{"compound": "SrAlSiH", "space_group": "P3m1", "method": "DFT (r2SCAN)", "density [g/cm3]": 3.12, "cohesion energy [eV per atom]": 3.62}
{"compound": "CdB21N21", "space_group": "P3", "method": "hybrid DFT (HSE06)", "theoretical lowest direct bandgap [eV]": 4.16}
{"compound": "BaPbS2", "space_group": "Pm", "method": "r2SCAN+rVV10", "net spin moment [μB/atom]": 0.0}
{"compound": "Li2Ga3", "space_group": "R-3m", "method": "DFT (r2SCAN)", "net spin moment [μB/atom]": 0.0}
{"compound": "strontiofluorite (SrF2)", "system": "-0.8% isotropic strain within the (001) plane", "method": "HSE06@PBE", "theoretical band gap [eV]": 9.1}
{"compound": "layered Li2MnO3", "space_group": "C2/m", "method": "hybrid DFT (HSE06)", "theoretical lowest direct bandgap [eV]": 4.29, "density [g/cm3]": 3.96, "lab value": "optical gap 2.03 eV (roughly, at an unstated temperature, from the optical absorption edge), density 3.868 g/cm³ (monoclinic C/2m, powder, pycnometry)"}
{"compound": "cubic K3Sb", "space_group": "Fm-3m", "method": "DFT (r2SCAN)", "unit cell dimension a [Å]": 8.459, "density [g/cm3]": 2.624, "nearest-neighbor distance averaged over all atoms [Å]": 3.663, "lab value": "a = 8.5 Å (cubic DO3), density 2.59 g/cm³ (cubic, X-ray density)"}
{"compound": "YCrVO7", "space_group": "P1", "method": "r2SCAN+U", "density [g/cm3]": 3.06, "E_compound − E_competing phases [meV/atom]": 62}
{"compound": "UNpAlB6", "space_group": "Pbam", "method": "DFT (r2SCAN)", "density [g/cm3]": 9.73, "cohesion energy [eV per atom]": 6.11, "N(E_F) [per eV per atom]": 0.341}
{"compound": "RhIrAs", "space_group": "F-43m", "system": "(210) surface", "method": "learned potential, on a structure that it relaxed and DFT didn't", "adsorption energy of atomic hydrogen with the structure optimized and evaluated by a machine-learning potential [eV]": -0.76, "MLIP adsorption energy of CH3 (MLIP-relaxed structure) [eV]": 0.10, "hydrogen adsorption energy minus CH3 adsorption energy, relaxed and evaluated with a machine-learning interatomic potential [eV]": -0.85}
{"compound": "TaMoTe2Se2", "space_group": "P-6m2", "method": "r2SCAN+rVV10", "theoretical band gap [eV]": 0.0}
{"compound": "Sr2MnTaO6", "space_group": "C2/m", "method": "r2SCAN+U", "density [g/cm3]": 6.73, "E_compound − E_competing phases [meV/atom]": -23}